hexagonal C3Ca3Te [#187] by r2SCAN -> length of lattice vector a 4.167 angstrom, c 9.581 angstrom, density ρ 3.272 g/cc, mean nearest-neighbour (NN) spacing 2.166 angstrom, average nearest-neighbor distance around Te (CN = 6) 3.119 angstrom
GeO3Zn ilmenite, hole carriers by r2SCAN + spin-orbit coupling -> thermoelectric power (TEP) at 300 K with doping of 1e+18 per cubic centimetre 797 μV/K, thermoelectric power (TEP) at 300 K with doping of 1e+19 per cubic centimetre 599 μV/K, thermoelectric power (TEP) at 300 K with doping of 1e+20 per cubic centimetre 402 μV/K, thermoelectric power (TEP) at 300 K with doping of 1e+21 per cubic centimetre 213 μV/K
Y3Pd7 [C2/m] by r2SCAN -> modulus of rigidity 44.9 GPa, Young's modulus 120 GPa, negative ratio of transverse to axial strain 0.34, density ρ 9.32 g/cc, bulk modulus under hydrostatic loading 121 GPa, Ranganathan–Ostoja-Starzewski anisotropy index 0.60
MnP-type PW by r2SCAN (remark: metallic, and in good metals electrons carry most of the heat) -> electronic part of the thermal conductivity at 300 K derived from the electrical resistivity via the W–F law 19 W/mK, K/G 1.78, longitudinal elastic wave velocity (v_l) 5.72 km/s, transverse wave speed c_T 3.24 km/s, v_m 3.60 km/s, characteristic Debye temperature Θ 440 K, glass limit of κ_lat 1.1 W/mK [lab value: Debye temperature 472 K (single crystal, calorimetric, low-temperature specific heat)]
orthorhombic HfSr2Zn [#51] by r2SCAN -> calculated band gap 0.0 eV
orthorhombic CuHfPdRh [#47] by r2SCAN (remark: metallic, and in good metals electrons carry most of the heat) -> electronic part of the thermal conductivity at 300 K derived from the electrical resistivity via the W–F law 42 W/mK, K/G 2.24, longitudinal elastic wave velocity (v_l) 4.98 km/s, transverse wave speed c_T 2.63 km/s, v_m 2.95 km/s, characteristic Debye temperature Θ 357 K, glass limit of κ_lat 0.94 W/mK
tetragonal InIrO6Ti [#102] by r2SCAN -> Néel transition temperature 38 K, mean-field ordering temperature 92 K, Curie–Weiss temperature -114 K
CsPbLaO3 [P21/m] by HSE06 -> calculated minimum direct band gap 3.82 eV, calculated band gap in the presence of spin-orbit coupling 3.65 eV, calculated E_g^dir (with SOC) 3.71 eV